Computed values

Calculations on Al2Te3 (space group Cc, no. 9) with r2SCAN yield a volume per atom of 32.7 Å^3/atom. Calculations on the (010) face of BaZn(CN2)2 (space group Pbca, no. 61) (ZnN2-terminated, with C beneath, from the bulk band edges) with r2SCAN yield a conduction band minimum below the vacuum level of 1.64 eV. Calculations on KMnInBr4 (space group P21/m) with r²SCAN+U+rVV10 yield a mean Bader charge on potassium atoms of 0.85 e, a mean Bader charge on manganese atoms of 1.27 e, a mean Bader charge on indium atoms of 0.77 e and a mean Bader charge on bromine atoms of -0.72 e. With r²SCAN+U+rVV10, we obtain for Y2BiNiO6 (space group P1, no. 1) a calculated density of 6.64 g/cm³ and a formation energy with respect to competing phases of 76 meV/atom. Calculations on tetragonal InGaAs2(100) [zincblende (110)] covered by cation-ordered rock-salt Li3NbO4(110) with r²SCAN+rVV10 with HSE06 band edges yield a ΔEv (Li3NbO4 relative to InGaAs2) of -3.35 eV and a ΔEc (Li3NbO4 relative to InGaAs2) of 1.57 eV. With r2SCAN, we obtain for MgPd2PtO6 (space group Cmmm, no. 65) a K0 of 196 GPa. With r2SCAN, we obtain for pyrite-type CoTe2 a magnetic Curie temperature of 445 K, a mean-field ordering temperature of 522 K, a Curie-Weiss temperature θCW of 522 K and a magnon bandwidth of 353 meV. Measurements on CoTe2 (phase not stated) find a Curie-Weiss temperature of -540 K (90 to 723 K). With PET-MAD-S 1.6+D3(BJ) (machine-learned potential), we obtain for AlAsSiSe (space group P3m1) (+2% uniaxial strain along [11-20]) a lowest Γ-point phonon frequency excluding acoustic modes (imaginary reported as negative) of 71.65 cm^-1. Calculations on LuNiGa (space group Pnma, no. 62) with r2SCAN yield an ε″ (interband, 3 eV) of 12 and an ε″ (interband, 5 eV) of 7.7. Calculations on Au3SbS3 (space group R3c, no. 161) (at 600 K) with r2SCAN yield an upper cut-off frequency enclosing 50% of the integrated spectral thermal conductivity κ(ω) for 100 nm grains of 24 cm^-1 and an upper cut-off frequency enclosing 90% of the integrated spectral thermal conductivity κ(ω) for 100 nm grains of 92 cm^-1. With r2SCAN, we obtain for an isolated sheet of Ti2ZrMoTe8 (space group P2/m, no. 10) (1 layer) (remark: not the ground state; doubtful) a spin polarization near EF of 37.17 %. With r²SCAN+rVV10, we obtain for Ba2YInTe5 (space group Cmc2_1, no. 36) a K0 of 33 GPa. Calculations on p-type conduction in SrBiCuSe3 (space group P2_1/m, no. 11) with r²SCAN+SOC (remark: The undoped crystal's own electrons and holes change the coefficient by 10 μV/K or more up to 10¹⁸ per cm³ at 300 K, up to 10¹⁹ at 600 K and up to 10²⁰ at 900 K, and the second set's often at heavier doping and lower temperature too. Those values, of which some even have their sign reversed, hang on the gap, and on giving electrons and holes the same relaxation time. r2SCAN usually makes a gap too narrow. HSE06 gives these bands a gap of 0.93 eV) yield a largest ratio of power factor to scattering time at 300 K of 13 ×10¹⁰ W/(m K² s), a largest ratio of power factor to scattering time at 600 K of 15 ×10¹⁰ W/(m K² s) and a largest ratio of power factor to scattering time at 900 K of 15 ×10¹⁰ W/(m K² s). With r2SCAN, we obtain for Sr3LaZnRuO8 (space group Amm2) a density of states effective mass for electrons of 5.1 m_0, a CB effective density of states at 300 K of 2.9e+20 cm⁻³, an energy offset of the next same-spin conduction band of 0.01 eV, a hole effective mass mh* of 2.9 m_0, a hole density-of-states effective mass of 4.7 m_0 and an effective valence band density of states (300 K) of 2.6e+20 cm⁻³. Calculations on LuTeH (space group P-6m2, no. 187) with PBEsol yield a reciprocal of the direction-averaged inverse hole effective mass of 0.144 m_0, an arithmetic mean of the Voigt and Reuss shear moduli of 62.83 GPa, a VRH Young's modulus of 149.4 GPa, an elastic stiffness constant C11 of 151.7 GPa, an elastic stiffness constant C12 of 40.58 GPa and an elastic stiffness constant C13 of 43.70 GPa. With r2SCAN, we obtain for Nb3FeRh2 (space group P4/mmm, no. 123) (remark: doubtful) a K0 of 210 GPa. Calculations on Ni4Cu20Be22PbSn (space group P4mm, no. 99) with r2SCAN yield a formation enthalpy of -0.14 eV per atom. Calculations on K3Tl3CdF8 (space group R-3m, no. 166) with r2SCAN yield an EFG Vzz (Cd) of 0.84 ×10²¹ V/m² and an asymmetry parameter of the electric field gradient at Cd of 0.00. Calculations on BaPtGe (space group Pnma) with r2SCAN yield a volume per atom of 27.4 Å^3/atom. When BaPtGe (P213) is measured, the volume is 25.59 Å³/atom (diffraction). Calculations on the (100) surface of Heusler Ni2MnGe (space group Fm-3m) (ending in half a plane of Ni over MnGe) with r2SCAN yield a workfunction of 4.32 eV. With r²SCAN+rVV10, we obtain for orthorhombic MgB4(100) covered by delafossite PtCoO2(0001) a shortest distance across the interface of 2.09 Å and an interfacial dipole of 1.27 eV. Calculations on Ba3Ag2Bi4 (space group C2/m) with r²SCAN+rVV10 yield a 5p orbital population per Ba atom (occupied states) of 6.0, a barycentre of the filled part of the Ba 5p band referenced to the Fermi energy of -14.10 eV, a 4d orbital population per Ag atom (occupied states) of 9.9, a barycentre of the filled part of the Ag 4d band referenced to the Fermi energy of -4.81 eV, a 6s orbital population per Bi atom (occupied states) of 1.8 and a barycentre of the filled part of the Bi 6s band referenced to the Fermi energy of -10.76 eV. Calculations on Mg2V3O8 (space group C2/m, no. 12) with r²SCAN+U and HSE06 yield a static dielectric constant ε0 of 24.7. Calculations on C2H7N4NaO2 (space group Pnma, no. 62) with r²SCAN+rVV10 yield a dE_g/dP of -52.0 meV/GPa, a calculated band gap volume deformation potential of 1.40 eV, a calculated volume deformation potential of the minimum direct band gap of 1.38 eV and a bulk modulus −V(∂P/∂V) of 26.9 GPa.